DFT results

formula	symmetry	case	measured	functional	remark	result
B2 ruthenium aluminide	-	under 2.5 GPa	RuAl (Pm-3m) at ambient pressure: resistivity 14.3 μΩ cm (polycrystal, 300 K, van der Pauw)	DFT (r2SCAN)	-	intrinsic resistivity at 300 K 6.6 μΩ-cm
CNbTa	P3m1, trigonal	-	-	SevenNet-l3i5 (machine-learned potential)	without LO-TO splitting	top zone-centre optical mode 653 cm^-1
LiPtTe	F-43m, cubic	-	-	DFT (r2SCAN)	-	formation energy per atom -0.69 eV atom⁻¹
orthorhombic osmium diboride	Pmmn, orthorhombic	+1.2% isotropic strain within the (010) plane	-	DFT (r2SCAN)	-	density of states within about 0.2 eV of the Fermi energy 0.194 states/eV per atom; Drude ħω_p (rms average over x, y and z) 4.592 eV; ρ<sub>0λ</sub> averaged over transport directions 15.49 10⁻¹⁶ Ω m²; elastic strain energy 5.616 meV per atom; mean in-plane normal stress in the tension-positive convention 7.937 GPa
Be<sub>3</sub>Pd<sub>2</sub>Sc	P6/mmm, hexagonal	-	-	DFT (r2SCAN)	-	formation energy per atom -0.51 eV atom⁻¹
AgCs<sub>2</sub>F<sub>6</sub>Fe	Fm-3m, cubic	transition: Néel	-	r2SCAN+U fit to orders, mean field	-	mean-field T_N from exchange constants fitted to magnetic orderings 11 K
CuInSe<sub>2</sub> containing 10^18 Li atoms/cm³, grown at 600 °C, anion richness 1 (0 = anion-poor, 1 = anion-rich) and copper share 0.76	-	-	-	HSE with 33% exact exchange	a lower limit	log₁₀ of the solute saturation concentration in cm⁻³ 21.50
O3-type sodium chromium disulfide	R-3m, rhombohedral	-	-	DFT (r2SCAN)	-	K<sub>0</sub> 66 GPa
ramsdellite titanium dioxide	-	-	-	DFT (r2SCAN)	-	magnetic moment per atom 0.00 μB per atom
wurtzite beryllium oxide	P6<sub>3</sub>mc, hexagonal	-	bulk modulus 240 GPa	DFT (PBEsol)	-	K<sub>0</sub> 219 GPa
silver hexathiohypodiphosphate	P-1, triclinic	-	-	r2SCAN+D4	-	formation energy per atom -0.24 eV atom⁻¹
NaCl-type barium sulfide	-	under 0.5 GPa	-	DFT (LDA)	-	Hill-averaged Poisson ratio 0.277; v<sub>L</sub> (polycrystal) 4.447 km s⁻¹; transverse sound velocity v<sub>t</sub> of the polycrystalline aggregate 2.471 km s⁻¹; Debye temperature (elastic) 261.6 K